tetragonal SnGe₁₁ (space group P4̄m2, no. 115) by LDA -> theoretical occupied-unoccupied gap 0.000 eV
cubic NbNiRuZn (space group F4̄3m, no. 216) by r²SCAN -> minimum Nb–Ni interatomic distance 2.62 angstrom, minimum Nb–Ru interatomic distance 2.62 angstrom, minimum Ni–Zn interatomic distance 2.62 angstrom
Rb3KCl4 (space group Pm-3m) by r2SCAN+rVV10 shifted to the HSE06 gap -> direct-transition absorption onset at α = 10 × 10⁴ cm⁻¹ 7.15 eV, absorption coefficient at 589 nm from direct transitions 0.00 per μm, ideal solar cell efficiency η (thickness L = 0.5 μm, direct absorption) 0.0 %
Li2ZnGeS4 (space group Pc), electrons by HSE06+SOC -> thermopower S with 1e+18 carriers/cm³ at 900 K -738 uV/K, thermopower S with 1e+19 carriers/cm³ at 900 K -540 uV/K, thermopower S with 1e+20 carriers/cm³ at 900 K -342 uV/K, thermopower S with 1e+21 carriers/cm³ at 900 K -145 uV/K
tetragonal FeIrPd (space group P4/nmm, no. 129) by r²SCAN -> magnitude of the spin contribution to the iron magnetic moment in the presence of SOC 3.24 Bohr magnetons
CoAl (110) bonded to rhombohedral perovskite-type LaAlO₃ (112̄0) by r2SCAN+rVV10 (remark: this method failed a lab check: a work of adhesion's change between two substrates) -> work of separation 1.41 J/m2, min(W_sep, 2γ_metal) 1.41 J/m2, Young–Dupré contact angle 118 degrees
orthorhombic PtSe₂ (space group Pbca, no. 61) by r2SCAN+rVV10 and r2SCAN -> electron Fröhlich coupling constant 0.072, polaron binding energy E_pol (electron) 1.5 meV, effective mass of the electron polaron 0.51 mₑ, average LO phonon energy 20 meV
rhombohedral PbZrO₃ (space group R3̄c, no. 167) by GGA-PBEsol -> cell volume per atom 14 Å^3/atom [expt.: PbZrO3 (Pbam): volume 14.27 Å³/atom (100 K, diffraction)]
RbAuBr3 (space group C2/m) by r2SCAN+rVV10 shifted to the HSE06 gap -> static refractive index n(0) 3.02, optical permittivity ε_opt 9.11, long-wavelength birefringence 1.574, birefringence value (Δn) at λ = 589 nm 0.947, direct-transition absorption onset at α = 1 × 10⁴ cm⁻¹ 0.86 eV
tetragonal IrNiSi (space group P4₂/mmc, no. 131) by PBEsol+DMFT -> maximum long-time d-shell magnetic moment in the paramagnetic phase 0.049 Bohr magnetons, max. instantaneous d moment 0.984 Bohr magnetons, quasiparticle mass renormalisation 1.151
tetragonal Ta₄FeP (space group P4/mcc, no. 124) by r²SCAN -> zz component of the Ta electric-field-gradient tensor in its principal axis system 14.3 ×10²¹ V/m², Ta-site field-gradient asymmetry parameter 0.69, unsigned quadrupole coupling constant (QCC) of Ta 1099 MHz, highest NQR transition frequency for Ta 224 MHz, zz component of the Fe electric-field-gradient tensor in its principal axis system 2.30 ×10²¹ V/m², Fe-site field-gradient asymmetry parameter 0.00
orthorhombic Ti₂O (space group Pnnm, no. 58) by r²SCAN -> average volume of titanium atoms by Bader partitioning 13.2 Å^3, average volume of oxygen atoms by Bader partitioning 9.8 Å^3
orthorhombic BaIn₄Te₇ (space group Pmn2₁, no. 31) by G0W0@r2SCAN, with spin-orbit coupling where it matters, averaged at 300 K, over all directions -> mean G₀W₀ electron effective mass 0.404 mₑ
monoclinic Y₂Ti₄O₁₁ (space group C2/c, no. 15), electrons by r2SCAN+SOC (remark: The electrons are so heavy that they may hop rather than move in bands, which the calculation assumes) -> thermopower S with 1e+18 carriers/cm³ at 900 K -838 uV/K, thermopower S with 1e+19 carriers/cm³ at 900 K -639 uV/K, thermopower S with 1e+20 carriers/cm³ at 900 K -441 uV/K, thermopower S with 1e+21 carriers/cm³ at 900 K -242 uV/K
rhombohedral Pt₂Te₃ (space group R3̄m, no. 166), (0001) surface, top layer Te, then Pt, Te, Te and Pt by r2SCAN+rVV10 -> electron work function 4.7 eV
Cd2CoBr6 (space group P-31m) by r2SCAN+U+rVV10 -> E_above_hull 9 meV per atom, mass per unit volume 5.11 g cm⁻³
orthorhombic Sr₄Cu₃Mn₂O₄S₄ (space group Ibam, no. 72) by r²SCAN -> S 3p PDOS per atom integrated over occupied states 5.2, mean energy of the filled sulfur 3p states measured from the Fermi level -3.95 eV
monoclinic Bi₄SeSTe₄ (space group C2/m, no. 12), C2/m ordered phase, 100% dissimilar pairs by rev-vdW-DF2 -> cell volume per atom 32 Å^3/atom
orthorhombic SrAg₂ (space group Imma, no. 74) by OFR2 -> mass per unit volume 6.80 g cm⁻³, DOS(EF) 0.36 per eV per atom
monoclinic SrAgVTe₃ (space group P2₁/m, no. 11) by r2SCAN+rVV10 -> zz component of the V electric-field-gradient tensor in its principal axis system 1.51 ×10²¹ V/m², V-site field-gradient asymmetry parameter 0.57, unsigned quadrupole coupling constant (QCC) of V 1.90 MHz, highest NQR transition frequency for V 0.393 MHz
orthorhombic MnRuIr₄ (space group Pmmm, no. 47) by r²SCAN -> ρλ product along the least favorable axis 11.1 ×10⁻¹⁶ Ω m²
rhombohedral Ba₆Pd₂PtAu (space group R3, no. 146) by r²SCAN -> Ba 5p PDOS per atom integrated over occupied states 6.0, mean energy of the filled barium 5p states measured from the Fermi level -14.13 eV, Pd 4d PDOS per atom integrated over occupied states 9.7, mean energy of the filled palladium 4d states measured from the Fermi level -2.64 eV, Pt 5d PDOS per atom integrated over occupied states 9.5, mean energy of the filled platinum 5d states measured from the Fermi level -2.88 eV
hexagonal Tb₅Ge₃B (space group P6₃/mcm, no. 193) by r²SCAN -> interband part of Im ε(ω) at a photon energy of 3 eV 12, interband part of Im ε(ω) at a photon energy of 5 eV 10
RhPtIn2 (space group P4/mmm) by r²SCAN -> zz component of the Rh electric-field-gradient tensor in its principal axis system 1.82 ×10²¹ V/m², Rh-site field-gradient asymmetry parameter 0.00, zz component of the In electric-field-gradient tensor in its principal axis system -4.71 ×10²¹ V/m², In-site field-gradient asymmetry parameter 0.48, unsigned quadrupole coupling constant (QCC) of In 87.9 MHz, highest NQR transition frequency for In 14.4 MHz